huntite-type YCr3(BO3)4 by DFT-PBE → volume per atom 9.9 Å^3/atom
ZnSe, (001) biaxial strain, ε = +0.8% by DFT-PBEsol → energy relative to the unstrained structure 0.606 meV/atom, mean in-plane stress σ∥ (positive = tensile) 0.616 GPa
ScGaN2 (No. 8) by PET-OMAD-S (machine-learned potential) → G_VRH 57.63 GPa, Young's modulus E in the Hill approximation 153.4 GPa, highest zone-center phonon frequency of the computed cell 684.6 cm-1, Poisson's ratio from the Hill-averaged bulk and shear moduli 0.331, polycrystalline longitudinal sound velocity 6.903 km s⁻¹, transverse sound velocity vt of the polycrystalline aggregate 3.466 km s⁻¹
SbCl5 (No. 59) by rev-vdW-DF2 → volume per atom 31.2 Å^3/atom; vs experiment: SbCl5 (P63/mmc): volume 32.43 Å³/atom (diffraction)
TaMoCO (P3m1) by DFT-PBE → mean density of states in a window of roughly ±0.2 eV centred on EF 0.518 states/eV per atom, mean magnitude of the group velocity on the Fermi surface 3.810 10⁵ m/s
Tl4HgTe2Se (No. 45) by r2SCAN+rVV10 → formation energy per atom -0.30 eV/atom
CaCN2 (No. 166), (0001) biaxial strain, ε = +1.6% by DFT-r2SCAN → lattice constant a 3.748 Å, lattice parameter c 14.71 Å, volumetric mass density 2.231 g/cm³, avg. NN distance rNN 1.544 Å, minimum first-shell distance around Ca 2.484 Å, distance from calcium to the furthest atom in its first coordination sphere 2.484 Å; vs experiment: unstrained CaCN2 (F5_1 type, R-3m): a = 3.68, c = 14.88 Å; unstrained CaCN2 (hexagonal, R-3m): density 2.29 g/cm³ (298 K)
hexagonal diamond Si by modified Tersoff (force field) → volume per atom 20.1 Å^3/atom; vs experiment: Si (Fd-3m): volume 20.02 Å³/atom (diffraction)
CaMg2As2 (No. 164), Si substitutional on As (Si_As), site fraction 1/12 by SCAN (remark: doubtful) → total magnetic moment per cell 0.222 μB, highest spin magnetic moment among all atomic sites 0.026 μB
D019 Ti3Al, at 3 GPa by DFT-PBEsol → lowest optical phonon frequency at Γ (imaginary shown as negative) 143.9 cm-1
B3N2P (No. 119) by DFT-PBEsol → volume per atom 7.6 Å^3/atom
LaPtPb(10-10) surface (No. 189) by r2SCAN+rVV10 → workfunction 2.98 eV
CaCu2 (No. 139) by DFT-PBEsol → bulk modulus B 63 GPa
ZrTaC2 (No. 123) by PET-OMAD-S (machine-learned potential) (remark: without LO-TO splitting) → highest-frequency Γ mode without LO–TO splitting 638 cm-1
Zr5Ge3 (No. 193), ISPIN = 1 by DFT-r2SCAN → volumetric mass density 7.04 g/cm³, atomisation energy per atom 5.89 eV/atom, N(EF) 0.42 per eV per atom; vs experiment: Zr5Ge3 (Mn5Si3 type, P63/mcm): density 7.29 g/cm³ (x-ray density)
(PI3)(P3I5)(NH3)2 (No. 1) by r2SCAN+D4 → volumetric mass density 3.54 g/cm³, energy relative to competing phases 125 meV/atom
KHCO2 (No. 44) by DFT-r2SCAN → volume per atom 15.4 Å^3/atom
Hf3InC (No. 221) by DFT-r2SCAN → solar-weighted absorptance of a planar surface 53 %, Q_LSP (−ε′/ε″) at 633 nm 0.00, R at 633 nm 41 %, visible light transmission (VLT) at 10 nm film thickness 27 %
LiNi4As2 (No. 136) by DFT-r2SCAN → volumetric mass density 7.13 g/cm³, energy relative to competing phases 9 meV/atom, atomisation energy per atom 4.07 eV/atom, N(EF) 0.61 per eV per atom
AlN, at 10 GPa by DFT-PBEsol → computed energy band gap 4.49 eV; vs experiment: AlN (wurtzite, P63mc) at ambient pressure: band gap 6.2 eV (300 K, direct)
TaW2GeC (No. 63) by DFT-r2SCAN → volume per atom 13.8 Å^3/atom
Cs2MnVI6 (No. 225) by r2SCAN+U → net magnetic moment μ 0.80 μB/atom
MgSO4 (No. 63) by DFT-r2SCAN → ε∞ 2.52
LaYO2Te (No. 129), temperature: 300 by Boltzmann equation in PET-MAD, on a structure that the potential relaxed and DFT didn't → directionally averaged lattice contribution to the thermal conductivity at 300 K (MLFF + BTE) 9.34 W/m-K, maximum directional lattice thermal conductivity κ_lat at T = 300 K (BTE with MLIP force constants) 12.35 W/m-K, lowest principal lattice thermal conductivity (LTC) at 300 K from a phonon BTE calculation with a machine learning potential (MLP) 3.32 W/m-K, anisotropy factor κ_lat(max)/κ_lat(min) at T = 300 K from the BTE with MLIP force constants 3.72, directionally averaged lattice thermal conductivity κL of the isotopically pure crystal at 300 K from the phonon BTE with an ML potential 9.56 W/m-K, average phonon linewidth as a percentage of frequency at 300 K from a BTE calculation with a machine learning potential (MLP) 1.3 %